DFT results

According to HSE, Ca4Al6O12(SO4) [I-4] has a calculated band gap of 6.23 eV.
According to GW (G₀W₀@r²SCAN), Al2BiAs [I-42d] has a calculated band gap of 1.63 eV.
According to r²SCAN, a film with its surfaces parallel to the (10-10) planes of Sc3Ir2In3 (~13 Å thick, indexed on the ordered crystal's axes, outermost Sc replaced by Hf) has a calculated band gap of 0.00 eV.
According to r²SCAN+rVV10, BaYCuSe3 [Cmcm] has a calculated band gap of 1.19 eV.
At the HSE level, Mg2C [Fm-3m] shows a calculated band gap of 1.40 eV.
At the HSE level, ordered FeIr2Ga0.5Al0.5 [P4/mmm] shows a calculated band gap of 0.00 eV.
At the PBEsol+D3 level, chalcopyrite CuGaS2 [I-42d] (under uniaxial strain of -2% in the [110] direction) shows a calculated band gap of 0.79 eV. Experimentally, unstrained CuGaS2 (I-42d) has a band gap of 2.4 eV.
According to r²SCAN, Sr10Si6F [I-42m] has a calculated band gap of 0.00 eV.
At the AK13 level, 3R-MoSe2 [R3m] (under uniaxial strain of -2% in the [11-20] direction) shows a calculated band gap of 1.35 eV. When MoSe2 (3-layer polytype, R3m) is measured, the optical gap is 1.51 eV (nanostructure, 2 layers, photoluminescence).
At the HSE level, Na2Tl2P2S6 [C2/m] shows a calculated band gap of 2.49 eV.
According to HSE, ordered Si0.5Sn0.5 [P-6m2] has a calculated band gap of 0.67 eV.
At the HSE level, Sr2GdO4 [Pbam] shows a calculated band gap of 0.49 eV.